First-principles data

HSE06 hybrid DFT predicts that BaCa₄Cu₂N₄ (barium calcium copper nitride) in P4/ncc, #130 has a magnetic moment per atom of 0.0 μ_B/atom. Eliashberg theory (on r2SCAN's linear response, with PBEsol's spin-orbit correction) predicts that intermetallic LuPtAl in P6̄2m, #189 has a γ (r2SCAN, with SOC correction if any) of 4.48 mJ/(mol K²), an anisotropic Eliashberg Tc with the r2SCAN functional (incl. SOC correction, if any) of 0.1 K, an electron-phonon mass enhancement parameter λ of 0.36, a T_c (isotropic Migdal–Eliashberg) of 0.0 K, a λ_ep⟨(ħω)²⟩ in r²SCAN, including any correction for spin–orbit coupling of 97 meV² and an Allen-Dynes logarithmic average frequency ω_ln (r2SCAN, any SOC correction included) of 11.9 meV. HSE06 hybrid DFT gives KAuPSe₃ in C2/m, #12 (uniaxial strain ε = -1.2% along [100]) a lattice parameter along the a axis of 12.35 Å, a b lattice parameter of 7.418 Å, a unit-cell edge length c of 8.161 Å, a density of 4.892 g/cm3, an average nearest-neighbor distance ⟨d_NN⟩ of 2.436 Å and a minimum first-shell coordination distance d_min of Se of 2.133 Å. Experimentally, KAuPSe3 (C2/m) has a = 12.289, b = 7.21, c = 8.107 Å (single crystal, 298 K, single-crystal X-ray diffraction, on the paper's own axes). HSE06 hybrid DFT predicts that Ba₈P₅H in I4̄, #82 has a theoretical minimum direct band gap of 1.94 eV and a theoretical band gap with SOC of 1.89 eV. HSE06 hybrid DFT predicts that TiTcO₄ (titanium technetium oxide) in I4₁md, #109 has a mean altermagnetic spin-splitting energy calculated with the HSE06 hybrid functional of 0.163 eV. r2SCAN meta-GGA predicts that Mn3FeGe3 in Cmc21 has a density of 6.92 g/cm3, a formation energy with respect to competing phases of 59 meV atom⁻¹, a cohesive energy (E_coh) of 3.81 eV/atom and a DOS(E_F) of 0.35 per eV per atom. r2SCAN meta-GGA predicts that Nb6CrRh in I4/mmm has an abs. cross section per particle volume (small sphere in water, 400–700 nm) of 11 μm²/μm³ and an abs. cross section per particle volume (small sphere in water, 700–1350 nm) of 2.9 μm²/μm³. r2SCAN+rVV10 with HSE06 band edges predicts that interstitial Te (Teᵢ) in ordered Mg₀.₅Cd₀.₅Te in Pmc2₁, #26 (remark: further charges may be stable) has a FWHM at 300 K of the luminescence from electron capture by a centre of charge +1 of 0.28 eV. r2SCAN+rVV10 with HSE06 band edges predicts that a thallium(0001)/zinc tungstate (010) (wolframite type) stack has a Schottky barrier to the conduction band of 0.37 eV. DFT (PBEsol) predicts that CaCu5-type YCo₅ has a lattice parameter along the a axis of 4.828 Å, a unit-cell edge length c of 3.893 Å, a density of 8.104 g/cm3, an average nearest-neighbor distance ⟨d_NN⟩ of 2.460 Å and an average distance from Co to its 6 nearest neighbors of 2.398 Å. Measurements on it find a = 4.914, c = 3.982 Å (diffraction) and a density of 7.618 g/cm³ (CaCu5 type, X-ray density). OFR2 predicts that intermetallic Nb₅V₃Au₄ in P1, #1 has a theoretical energy band gap of 0.0 eV. r2SCAN+rVV10 predicts that Fr₂HgCl₂F₂ in I4/mmm, #139 has a m_h (∥ ab) of 1.7 m₀. r2SCAN meta-GGA predicts that a film of TaMoN on InGaP₂(001) has a specific interfacial energy of 0.32 J/m². HSE06 hybrid DFT gives gadolinium(III) iodate in P2₁/c, #14 a theoretical energy band gap of 4.9 eV. r2SCAN meta-GGA predicts that Na₃Y(CO₃)₃ in Ama2, #40 has a ν of the strongest IR band of 1479 cm^-1, an I_IR of the strongest band of 2781 km/mol, a total IR intensity of 10295 km/mol and a highest polar LO phonon frequency of 1614 cm^-1. r2SCAN meta-GGA predicts that intermetallic SrPd₂Zn₃ in P6/mmm, #191 has a wavelength of the reflectance dip of 410 nm and a reflectance at the local minimum of the reflection spectrum of 38 %.